Compound & Space group & Case & Theory & Remark & Result & measured \\
\hline
monoclinic InIrO$_{4}$ & P2/c, No. 13 & - & DFT-HSE06 & - & theoretical bandgap energy 0.74 eV & - \\
monoclinic C$_{6}$H$_{12}$Cl$_{2}$MnN$_{4}$O$_{2}$ & P2$_{1}$/c, No. 14 & - & r2SCAN+rVV10 & - & second-order elastic constant C$_{11}$ 36.8 GPa; second-order elastic constant C$_{12}$ 15.8 GPa; second-order elastic constant C$_{13}$ 10.7 GPa; second-order elastic constant C$_{22}$ 27.3 GPa; second-order elastic constant C$_{23}$ 14.1 GPa; second-order elastic constant C$_{33}$ 17.0 GPa & - \\
rhombohedral PrCuO$_{2}$ & R$\bar{3}$m, No. 166 & - & DFT-r2SCAN & - & second-order elastic constant C$_{11}$ 169 GPa; second-order elastic constant C$_{12}$ 68.3 GPa; second-order elastic constant C$_{13}$ 85.6 GPa; second-order elastic constant C$_{33}$ 223 GPa; second-order elastic constant C$_{44}$ 10.0 GPa; second-order elastic constant C$_{14}$ -2.1 GPa & - \\
Li2ZnCl2Br2 & Cmmm & - & PBEsol+D3(BJ) & - & lowest zone-center optical phonon frequency (negative if imaginary) 82.13 1/cm & - \\
tetragonal Sc$_{3}$Pd$_{2}$Ga & P4/mmm, No. 123 & - & r2SCAN+rVV10 & doubtful: it includes the strain energy of another functional's geometry & formation enthalpy -0.85 eV/atom & - \\
tetragonal BaCdCu$_{2}$Zn & I$\bar{4}$m2, No. 119 & - & DFT-PBEsol & doubtful: it relaxed to a cell whose proportions differ from the given one's by over 8% & mean atomic volume 20.8 Å^3/atom & - \\
tetragonal CuIn$_{2}$AsSe$_{2}$ & I$\bar{4}$m2, No. 119 & - & DFT-r2SCAN & without LO-TO splitting & ω$_{max}$(Γ) 221 1/cm & - \\
tetragonal AlPS$_{4}$ (aluminium thiophosphate) & I$\bar{4}$, No. 82 & - & DFT-PBEsol & - & static ε$_{r}$ 7.9 & - \\
monoclinic Sr$_{2}$Cd$_{2}$As$_{3}$ & C2/m, No. 12 & - & SevenNet-l3i5 (machine-learned potential) & - & lowest zone-center optical phonon frequency (negative if imaginary) 44.77 1/cm & - \\
trigonal Cu$_{2}$FeGaO$_{4}$ & P$\bar{3}$m1, No. 164 & - & r2SCAN+U & - & bulk elastic modulus 167 GPa & - \\
tetragonal MgHg$_{8}$ & I4/mmm, No. 139 & - & DFT-r2SCAN & - & mass per unit volume 12.32 g/cm³; mean distance to the closest neighbouring atom 3.168 Å; a-axis length 10.18 Å; cell parameter along the c axis 4.236 Å; average distance from the Hg site to its 12 nearest neighbors 3.271 Å & - \\
C6H8BKN4 & Cmc21 & - & r2SCAN+rVV10 & - & conduction-band effective mass along b 1.3 m_e; effective mass of electrons along the crystallographic a axis 2.2 m_e; m$_{e}$*[001] 4.2 m_e & - \\
orthorhombic BaCaSn & Pnma, No. 62 & - & optB86b-vdW & - & mean atomic volume 36.9 Å^3/atom & - \\
orthorhombic GaTaO$_{4}$ (gallium orthotantalate) & Pnc2, No. 30 & - & DFT-r2SCAN & - & powder SHG coefficient 1.07 pm/V; maximum SHG coefficient d for parallel pump and harmonic polarizations 2.32 pm/V; Miller δ 0.021 pm/V & - \\
tetragonal Ti$_{2}$Co$_{2}$CuAl$_{5}$ & P4/mbm, No. 127 & - & DFT-r2SCAN & - & reflectance trough wavelength 510 nm; reflectivity at the bottom of the spectral dip 49 % & - \\
body-centered cubic molybdenum & - & at 300 K & DFT-r2SCAN & - & median free path ℓ of the phonons that carry heat 100 nm; median group velocity of heat-carrying phonons 3.0 km s⁻¹; median relaxation time τ of the heat carriers 26 ps & - \\
Ca2HgF6 & Immm & -1.2% biaxial strain in the (001) plane & DFT-r2SCAN & - & maximum first-shell F–neighbour separation r$_{max}$ 2.803 Å; strain perpendicular to the (001) plane 1.264 % & - \\
CsLiCrO4 & P21/c & - & DFT-r2SCAN & - & hole effective mass along [010] 7.5 m_e; hole eff. mass (c direction) 13 m_e; hole effective mass perpendicular to the bc plane 36 m_e & - \\
cubic K$_{2}$CaMgF$_{6}$ & Fm$\bar{3}$m, No. 225 & on the lattice of Rb2CaMgF6 & PBE0-1/3 & - & theoretical lowest direct band-gap energy E$_{dir}$ 10.47 eV & - \\
hafnon (hafnium(IV) silicate) & - & Al on the Si site paired with P on the Si site (AlSi–PSi) & DFT-HSE06 & - & association energy (Al$_{Si}^{0}$ + P$_{Si}^{+}$ ⇌ (Al$_{Si}$–P$_{Si}$)$^{+}$, energy cost of separating the pair) 0.06 eV; association energy (Al$_{Si}^{-}$ + P$_{Si}^{+}$ ⇌ (Al$_{Si}$–P$_{Si}$)$^{0}$, energy cost of separating the pair) 0.29 eV & - \\
tetragonal CaMg$_{2}$In$_{5}$ & I4/mmm, No. 139 & - & DFT-r2SCAN & - & reflectivity (450 nm) 81 %; reflectivity (550 nm) 81 %; reflectivity (633 nm) 82 %; reflectivity (650 nm) 81 % & - \\
monoclinic PtRu$_{2}$(NH$_{3}$)$_{10}$Cl$_{10}$ & C2/m, No. 12 & - & r2SCAN+rVV10 & - & H 1s electron count per atom (filled states) 0.5; hydrogen 1s band centre (filled states only, valence band top at zero) -7.92 eV; Cl 3p electron count per atom (filled states) 5.5; chlorine 3p band centre (filled states only, valence band top at zero) -3.05 eV & - \\
tetragonal Sc$_{2}$IrO$_{6}$ & P4$_{2}$/mnm, No. 136 & at 300 K & DFT-r2SCAN & - & κ$_{L}$ along a in a single 100 nm grain 8.0 W/mK; grain-interior phonon thermal conductivity parallel to b at 100 nm grain size 8.0 W/mK; lattice thermal conductivity κ$_{L}$ of an individual 100 nm crystallite along the c axis 6.9 W/mK & - \\
tetragonal Ba$_{3}$In$_{2}$O$_{6}$ & I4/mmm, No. 139 & - & SevenNet-0 (machine-learned potential) & - & mean atomic volume 18.1 Å^3/atom & volume = 17.33 Å³/atom (diffraction) \\
I4/mmm TiAl$_{3}$ (112) grown on P6$_{3}$mc GaN (11$\bar{2}$0) & - & - & r2SCAN+rVV10 & - & shortest film–substrate distance 1.94 Å; interfacial dipole shift -0.123 eV & - \\
hexagonal Pd$_{2}$TiIn & P6$_{3}$/mmc, No. 194 & - & DFT-r2SCAN & - & free-carrier plasma frequency 3.41 eV; v$_{F}$,rms 5.09 ×10⁵ m/s; ρ·λ 22.7 ×10⁻¹⁶ Ω m²; ħω_p,min 2.48 eV; highest plasma frequency ω$_{p}$ in any direction 4.76 eV; ρ$_{0λ}$ along the best axis 11.8 ×10⁻¹⁶ Ω m² & - \\
B2 rhodium aluminide & - & Rh 3d level, reference: rhodium, in space group 225 & DFT-r2SCAN & - & binding energy relative to the Fermi level 307.69 eV; core-level shift (CLS) 0.49 eV; initial-state term of the binding energy shift ΔE$_{B}$ 0.11 eV; core-hole screening contribution to the binding energy shift 0.38 eV & - \\
triclinic Ca$_{2}$Bi$_{2}$O$_{5}$ & P$\bar{1}$, No. 2 & n-type carriers & DFT-HSE06 & - & Seebeck coefficient at 600 K and a carrier concentration of 1e+18 cm⁻³ -670 uV/K; Seebeck coefficient at 600 K and a carrier concentration of 1e+19 cm⁻³ -472 uV/K; Seebeck coefficient at 600 K and a carrier concentration of 1e+20 cm⁻³ -272 uV/K; Seebeck coefficient at 600 K and a carrier concentration of 1e+21 cm⁻³ -54 uV/K & - \\
cubic TaMnRuSn & F$\bar{4}$3m, No. 216 & - & DFT-r2SCAN & - & Ta 5d electron count per atom (filled states) 3.9; tantalum 5d band centre (filled states only, valence band top at zero) -3.39 eV; Mn 3d electron count per atom (filled states) 6.1; manganese 3d band centre (filled states only, valence band top at zero) -1.62 eV; Ru 4d electron count per atom (filled states) 7.5; ruthenium 4d band centre (filled states only, valence band top at zero) -3.30 eV & - \\
Hg3Zn5Sn8P16 & C2 & - & DD-r2SCANH with spin-orbit coupling & - & theoretical bandgap energy 1.20 eV & - \\
scheelite-type YVO4 & I41/a & - & DD-r2SCANH with spin-orbit coupling & - & theoretical bandgap energy 5.16 eV & YVO4 (I41/amd): optical gap = 4.0 eV (absorption edge, approximate) \\
fibrous red elemental phosphorus & P$\bar{1}$, No. 2 & - & r2SCAN+rVV10 & - & average P Bader charge 0.00 e & - \\